First-principles data

a Sr3Sc4O9(02-27) slab [R3, rhombohedral] was studied in r²SCAN, where its E_surf equals 1.19 J m⁻².
Sc2MgHf [R-3m, rhombohedral] was studied in r²SCAN, where its unscreened free-electron (Drude) plasma energy equals 2.23 eV, its lowest unscreened intraband plasma energy over electric-field directions equals 0.61 eV, its lowest-energy plasmon equals 13.50 eV, its localized surface plasmon resonance quality factor −ε_1/ε_2 at 633 nm equals 0.26, its solar absorptance α_s (opaque) equals 39 % and its daylight transmission at 10 nm thickness equals 26 %.
BaBiO2F [P21/m, monoclinic] was studied in r²SCAN, where its shortest Bi–O distance equals 2.05 Å and its shortest Ba–F distance equals 2.61 Å.
SrV4O10 [P-1, triclinic] was studied in HSE, where its calculated band gap equals 2.52 eV.
Measurements on unstrained MoSe2 (2H, P63/mmc) find a band gap of 1.09 eV. molybdenum(IV) selenide (MoSe2) [C2/m, monoclinic] (at the lattice parameters of MoTe2) was studied in r2SCAN+rVV10, where its calculated band gap equals 0.00 eV.
Cs4Sb4TeSe4S3 [P-1, triclinic] was studied in HSE, where its calculated lowest direct bandgap equals 2.23 eV and its calculated energy gap including spin-orbit interaction equals 2.12 eV.
Within r2SCAN+rVV10, Sr2P2Se6 [P21/c, monoclinic] is found to have a root-mean-square displacement of strontium atoms along a at 298 K of 0.133 Å, a u_rms(Sr) along b at 298 K of 0.119 Å, a u_rms,∥c(Sr, 298 K) of 0.122 Å, a root-mean-square displacement of phosphorus atoms along a at 298 K of 0.105 Å, a u_rms(P) along b at 298 K of 0.102 Å and a u_rms,∥c(P, 298 K) of 0.102 Å.
Within r²SCAN, Pt5Ga [C2/m] is found to have an elastic stiffness constant C44 of 59.6 GPa, an elastic stiffness constant C55 of 39.8 GPa, an elastic stiffness constant C66 of 73.7 GPa, an elastic stiffness constant C15 of 19.6 GPa, an elastic stiffness constant C25 of 13.6 GPa and an elastic stiffness constant C35 of -24.7 GPa.
PtZrSe3Te [Pm, monoclinic] was studied in r2SCAN+rVV10, where its ΔH_f equals -0.87 eV/atom.
Within r2SCAN+rVV10 shifted to the HSE06 gap, Rb3Au2TlSb2 [Pm] is found to have a n_∞ of 3.28, a high-frequency dielectric constant ε_∞ of 10.8, a refractive index n (λ = 589 nm) of 3.60, a long-wavelength birefringence of 0.628, a birefringence at 589 nm of 0.674 and an energy at which direct absorption first reaches 1 per micrometre of 1.21 eV.
YCu2 on diamond(110) was studied in r2SCAN with HSE06 band edges (remark: this method failed its lab check), where its electron barrier height equals 4.08 eV and its hole barrier height equals 1.22 eV.
SrGaNbO5 [C2/c, monoclinic] was studied in r²SCAN, where its r2SCAN gap without SOC equals 3.52 eV.
Ba0.5Sr0.5TiO3/Ba0.5Ca0.5Hf0.75Ge0.25O3 on SrHf0.25Ti0.75O3(001) was studied in a dielectric-dependent hybrid+SOC (remark: this method failed a lab check: barrier for electrons), where its band offset CBM(Ba0.5Ca0.5Hf0.75Ge0.25O3) − CBM(Ba0.5Sr0.5TiO3) equals 2.341 eV.
Within r²SCAN, MoRh4 [I4/m, tetragonal] is found to have a zz component of the Mo electric-field-gradient tensor in its principal axis system of -0.43 ×10²¹ V/m², a Mo-site field-gradient asymmetry parameter of 0.00, a Mo NQCC (absolute value) of 0.228 MHz, a highest Mo NQR frequency of 0.069 MHz, a zz component of the Rh electric-field-gradient tensor in its principal axis system of -2.01 ×10²¹ V/m² and a Rh-site field-gradient asymmetry parameter of 0.89.
Within HSE06+SOC, holes in Ba2MgSeO6 [Fm-3m, cubic] is found to have a Seebeck coefficient (1e+18 cm⁻³ doping, 600 K) of 819 μV K⁻¹, a Seebeck coefficient (1e+19 cm⁻³ doping, 600 K) of 620 μV K⁻¹, a Seebeck coefficient (1e+20 cm⁻³ doping, 600 K) of 422 μV K⁻¹ and a Seebeck coefficient (1e+21 cm⁻³ doping, 600 K) of 226 μV K⁻¹.
Within r²SCAN, the (2 1 0) surface plane of rubidium phosphinate (RbH2PO2) [Pnma, orthorhombic] (outermost layer H, subsurface O) is found to have a shift of the outer H atoms toward the vacuum, relative to the slab midplane of 0.06 Å.